We ran hybrid DFT (HSE06) on Pd₃Au₂Al (Cmmm) and found that its density of states within about 0.4 eV of the Fermi energy is 0.222 states/eV per atom.
We ran DFT (r2SCAN) on Sr₂MgTaO₆ (Fm3̄m) and found that its optical absorption per unit volume of a small spherical particle in water between 400 and 700 nm is 0.74 μm²/μm³ and its optical absorption per unit volume of a small spherical particle in water between 700 and 1350 nm is 16 μm²/μm³.
We ran DFT (r2SCAN) on Na₂PdS₂ (Cmc2₁) (300 K) and found that its cutoff frequency for 50% of the phonon heat transport in 100 nm grains is 73 cm^-1 and its cutoff frequency for 90% of the phonon heat transport in 100 nm grains is 142 cm^-1.
When CsBi2Cl8 (Cmmm) is calculated with r2SCAN+rVV10, the average volume per atom is 28 Å3/atom.
We ran r2SCAN+rVV10 shifted to the HSE06 gap on C₂₀H₁₀O₄ (P1̄) and found that its computed absorption onset energy minus bandgap is 0.13 eV, its optical absorption edge at 10 μm⁻¹ (direct transitions only) is 2.89 eV, its direct optical absorption coefficient α at λ = 589 nm is 0.00 per μm and its theoretical maximum power conversion efficiency of a 0.5 μm thick solar cell from direct absorption is 7.2 %.
We ran r2SCAN+U on W₂O₅ (Pba2) (temperature: 300) and found that its four-phonon contribution to the total scattering rate of heat-carrying phonons at room temperature (BTE, r2SCAN+U) is 4.8 % and its Λ50 (r2SCAN+U phonon BTE, 300 K) is 45.4 nm.
We ran DFT (r2SCAN) on icosahedral boron arsenide (B₆As) (600 K) and found that its lattice thermal conductivity along the a axis within a single 100 nm grain is 20 W/(m K), its b-axis κph within one 100 nm crystallite is 20 W/(m K) and its single-grain lattice thermal conductivity κl (c axis, 100 nm grain) is 20 W/(m K).
When Fe3Co4Ge2 (P-3m1) is calculated with DFT (r2SCAN), the Fe-3d N(EF) per eV per Fe atom is 0.51, the Co-3d N(EF) per eV per Co atom is 0.58, the Ge-4s N(EF) per eV per Ge atom is 0.039 and the Ge-4p N(EF) per eV per Ge atom is 0.22.
When SmSF (P4/nmm) is calculated with DFT (r2SCAN), the Sm-projected ⟨ωph⟩ is 125 cm^-1, the S-projected ⟨ωph⟩ is 250 cm^-1 and the F-projected ⟨ωph⟩ is 271 cm^-1.
When Nbᵢ in wolframite-type ScNbO₄ is calculated with DD-RSH-CAM (remark: further charges may be stable), the (5+/3+) CTL above the VBM is 3.40 eV, the (5+/3+) CTL below the CBM is 2.90 eV, the (3+/2+) CTL above the VBM is 3.96 eV, the (3+/2+) CTL below the CBM is 2.35 eV, the (2+/1+) CTL above the VBM is 4.14 eV and the (2+/1+) CTL below the CBM is 2.17 eV.
When BaMo₂(P₂O₇)₂ (C2/c) is calculated with r2SCAN+U shifted to the HSE06 gap, the optical absorption edge at 1 μm⁻¹ (direct transitions only) is 4.32 eV, the computed absorption onset energy minus bandgap is 0.44 eV, the optical absorption edge at 10 μm⁻¹ (direct transitions only) is 6.05 eV, the direct optical absorption coefficient α at λ = 589 nm is 0.00 per μm and the theoretical maximum power conversion efficiency of a 0.5 μm thick solar cell from direct absorption is 0.0 %.
When PdCrGeO₆ (P4₂nm) is calculated with DFT (r2SCAN), the chromium electric field gradient (Vzz) is -9.11 ×10²¹ V/m², the η of the EFG at Cr is 0.23, the size of the Cr NMR quadrupolar coupling CQ is 33.0 MHz, the Cr NQR frequency ν_NQR (highest line) is 16.7 MHz, the germanium electric field gradient (Vzz) is -2.38 ×10²¹ V/m² and the η of the EFG at Ge is 0.97.
When Ca₂Pt₃Au₄ (Fmmm) is calculated with DFT (r2SCAN), the ρ is 14.1 g/cm3.
When Zr₂Nb₂C₃Cl₂ (P3̄m1) is calculated with r2SCAN+rVV10, the magnetization M is 0.0 μB per atom.
We ran DFT (r2SCAN) on Mg_Bi in LaCu₂BiO₂Te₂ (P4mm) (1/4 substitution) and found that its lattice parameter along the a axis is 4.089 Å, its c-axis length is 9.600 Å, its average distance from the dopant site to its 4 nearest neighbors is 2.099 Å and its ΔV_atom/V_atom is 0.056 %.
When Mg₆CdO₇ (I4/mmm) is calculated with hybrid DFT (HSE06), the computed direct gap Eg,dir is 4.644 eV.
When a (110) slab of α-FeSi₂ (11.4 Å slab) is calculated with optB86b-vdW, the density of states within about 0.2 eV of the Fermi energy is 0.368 states/eV per atom.
When ordered MgSe₀.₂Te₀.₈ (I4̄m2) is calculated with r2SCAN+D3(BJ) (remark: without LO-TO splitting), the highest-frequency Γ mode without LO–TO splitting is 299 cm^-1.
When Pt (uniaxial strain ε = -2.4% along [001]) is calculated with MN15-L, the computed Eg is 0.0 eV. Measurements on unstrained Pt (Fm-3m) find a band gap of 0 eV (a metal, no gap).
When Sc₂MgRh₄In (R3̄m) is calculated with DFT (r2SCAN), the ε″ (interband, 3 eV) is 8.6 and the ε″ (interband, 5 eV) is 10.
We ran r2SCAN+rVV10 on C₁₄H₁₁FN₂OS (P1̄) and found that its average volume per atom is 10 Å3/atom.
We ran DFT (r2SCAN) on RbC₄N₅ (P2₁/c) and found that its mean Rb on-site force constant is 30 N/m, its mean C on-site force constant is 826 N/m and its mean N on-site force constant is 590 N/m.
When CH₃N₃O₂S (P1̄) is calculated with DSH, the computed Eg is 8.1 eV.
When SrC (C2/m) is calculated with r2SCAN+rVV10, the electron population outside the atomic regions per formula unit is 0.02.
When α-cristobalite GaPO₄ is calculated with DFT (r2SCAN) (remark: signs depend on the cell's orientation), the electro-optic tensor element r63 is 1.00 pm/V, the electro-optic tensor element r52 is 0.84 pm/V and the electro-optic tensor element r41 is 0.63 pm/V.
We ran DFT (r2SCAN) on La₈Rh₃Ir (Cm) and found that its resistivity–mean free path product along the worst axis is 31.3 ×10⁻¹⁶ Ω m².
We ran DFT (r2SCAN) on a (100) slab of Sc₂GeO₅ (C2/c) and found that its surface formation energy is 1.1 J m⁻².
We ran DFT (LDA) on Ru substituting for V in rutile VO2 (P42/mnm) (25% Ru) and found that its density of states within about 0.4 eV of the Fermi energy is 0.644 states/eV per atom, its electron spin polarization in an energy window around EF is 18.98 %, its net spin magnetization integrated over the cell is 0.751 μB and its largest local spin magnetic moment μ_spin is 0.354 μB.
We ran DFT (r2SCAN) on Mg (I4/mmm) and found that its ε″ (interband, 0.5 eV) is 23, its ε″ (interband, 0.75 eV) is 102, its ε″ (interband, 1 eV) is 89, its ε″ (interband, 1.25 eV) is 29, its ε″ (interband, 1.5 eV) is 14 and its ε″ (interband, 2 eV) is 6.3.
We ran DFT (r2SCAN) on dilute O_B in rhombohedral MoB₂ (remark: with a chemical potential of -0.3 eV for the replaced atom) and found that its solution energy relative to the elemental solute is 0.95 eV.
When Liᵢ in M-LiTa₃O₈ (under the most favorable growth conditions for the defect) is calculated with r2SCAN with HSE06 band edges (remark: further charges may be stable), the formation energy ΔEf with the Fermi level at the center of the bandgap is -0.95 eV.
We ran DFT (r2SCAN) on Ge2Si2C (R3m) (-1.2% biaxial strain in the (0001) plane) and found that its wavenumber of the lowest-lying optical phonon at the Brillouin zone centre (negative if imaginary) is 54.05 cm^-1.